Calculated properties

compound	symmetry	method	volume [Å³ per atom]	experimental value
NaNpO2(CO3)	Pmn2_1, No. 31	DFT-r2SCAN	14.2	volume = 14.16 Å³/atom (diffraction)
Cd3PClI2	Pm, No. 6	DFT-r2SCAN	35.0	-
NbAg4	I4/m, No. 87	HISS	17.4	-
BaCa2RhO5	Immm, No. 71	DFT-r2SCAN	13.8	-
La3Zn4Sn4	Immm, No. 71	DFT-r2SCAN	24.9	-
HgZn4S2Te3	Cm	CHGNet 0.3.0+D3(BJ) (machine-learned potential)	25.7	-
Sr2Ag3AuAl4	P-4m2, No. 115	DFT-r2SCAN	21.8	-
Cu2CdGeS2Te2	Ama2	DFT-PBEsol	23.5	-